Simulation summary

sodium hexafluoroantimonate [R-3]
functional: HSE
calculated minimum direct energy gap: 7.83 eV
crystallographic density D_x: 3.04 g/cm3
energy relative to the most stable decomposition products: -211 meV per atom

Ca2TiReO6 [P2_1/c]
functional: HSE
calculated minimum direct energy gap: 1.78 eV
crystallographic density D_x: 5.97 g/cm3

potassium plumbate [Cmc2_1]
functional: HSE
calculated minimum direct energy gap: 2.75 eV

ZnGeAsP [I2_12_12_1]
functional: r²SCAN
calculated minimum direct energy gap: 1.22 eV

Bi2Se2S [Pnma]
functional: HSE
calculated minimum direct energy gap: 1.72 eV

Li4MgSb2 [R-3m]
functional: HSE
calculated minimum direct energy gap: 1.39 eV

CaTiN2 [Pmmn]
functional: GGA-PBE
calculated minimum direct energy gap: 0.75 eV

HfTi2O6 [C2/m]
functional: r²SCANh
calculated minimum direct energy gap: 3.99 eV
crystallographic density D_x: 5.80 g/cm3
energy relative to the most stable decomposition products: 84 meV per atom

Cs2LiAlCl6 [Fm-3m]
functional: HSE
calculated minimum direct energy gap: 5.35 eV
crystallographic density D_x: 3.26 g/cm3
energy relative to the most stable decomposition products: 67 meV per atom

orthorhombic zinc germanium nitride
functional: HSE
calculated minimum direct energy gap: 3.25 eV
measured: band gap 3.2 eV

LiLaTi2O6 [R32]
functional: HSE
calculated minimum direct energy gap: 3.85 eV
crystallographic density D_x: 5.04 g/cm3
energy relative to the most stable decomposition products: 78 meV per atom

GaONCl4 [P1]
functional: HSE
calculated minimum direct energy gap: 2.69 eV

Ca2AsH [P-3m1]
functional: GGA-PBE
calculated minimum direct energy gap: 0.93 eV

CuAl2PN4 [Pmn21]
functional: HSE
calculated minimum direct energy gap: 4.16 eV

MgGaOBr2F [P-1]
functional: r²SCAN+rVV10
calculated minimum direct energy gap: 3.74 eV

K2FeIO6 [R-3m]
functional: r²SCAN+U
calculated minimum direct energy gap: 1.40 eV

RbTl4Cl5 [R-3m]
functional: HSE
calculated minimum direct energy gap: 3.46 eV

NbS2Cl2 [C2/m]
functional: HSE
calculated minimum direct energy gap: 2.40 eV

PbV2O6 [R3]
functional: r²SCAN
calculated minimum direct energy gap: 2.43 eV
measured: PbV2O6 (Pnma): band gap 2.6 eV

Ba2LaPaO6 [Fm-3m]
functional: HSE
calculated minimum direct energy gap: 4.98 eV
crystallographic density D_x: 6.69 g/cm3

cesium strontium bromide [I4/mcm]
functional: HSE
calculated minimum direct energy gap: 5.72 eV

Li5In2Al3S10 [C222]
functional: HSE
calculated minimum direct energy gap: 3.94 eV

KTlO2 [R-3m]
functional: HSE
calculated minimum direct energy gap: 2.27 eV

BaZrN2 [R-3m]
functional: HSE
calculated minimum direct energy gap: 0.79 eV
measured: BaZrN2 (P4/nmm): smallest direct gap 1.99 eV (298 K, diffuse reflectance)